Calculated properties

formula  symmetry  case  lab value  theory  remark  volume per atom [Å^3/atom]
Y₈AuSe₄S₃  R3̄m  -  -  DFT-r2SCAN  -  23.3
Hf₂Ni₃P₃  Pnma  -  -  DFT-r2SCAN  -  13.6
BaMn₂O₄  I4₁/a  -  -  r2SCANh  -  13.7
YBi₃O₆  C2  -  -  DFT-r2SCAN  -  17.0
HfAl₂Ta₆C₆  Immm  -  -  DFT-r2SCAN  -  12.8
Mg2LaBiO6  R3  -  -  DFT-HSE06  -  12.6
C₂₆H₂₀FeN₁₀O₄S₂  P1̄  -  -  r2SCAN+rVV10  -  10.7
ZrAgIn  F-43m  -  -  DFT-r2SCAN  -  22.6
Ta₅Zn  P6̄2m  -  -  OFR2  -  17.5
CaNiGe₂  Cmcm  -  -  SOGGA  -  17.7
Mo₂Ag₂CuAl₃  P4mm  -  -  DFT-r2SCAN  -  15.2
SrCaPdO₃  Imm2  -  -  DFT-r2SCAN  -  14.1
Mn₂AlGe  I4mm  -1% [110] uniaxial strain  -  r2SCAN+rVV10  -  13.1
La3Pd5Si  Imma  -  -  DFT-r2SCAN  -  21.1
BaSi2  Cmmm  -  BaSi2 (P-3m1): volume = 25.20 Å³/atom (diffraction)  DFT-PBEsol  -  24.4
Cd₃Hg₂Zn₃S₈  P3m1  -1% [0001] uniaxial strain  -  DFT-r2SCAN  -  23.2
C₁₄H₁₇N₅O  P1̄  -  -  r2SCAN+rVV10  -  8.7
Co₆CuRuAl₄  I4mm  -  -  DFT-r2SCAN  doubtful: it relaxed to a cell whose proportions differ from the given one's by over 8%  12.0
Zr2S  P-3m1  -  -  DFT-r2SCAN  doubtful: two programs disagree under PBEsol  20.3
AgCuPbSiTe₄  I4̄  -  -  PET-OMat-S (machine-learned potential)  -  32.3
K₂U₃N₆  C2/m  -  -  DFT-r2SCAN  -  18.9
Mg₃B₂N₄  Pmm2  -  -  DFT-r2SCAN  -  9.4
TaCo₃  I4/mmm  -  TaCo3 (Pm-3m): volume = 12.36 Å³/atom (diffraction)  PET-OMat-S (machine-learned potential)  -  12.2
La₂PtGe  Amm2  -  -  DFT-r2SCAN  -  26.5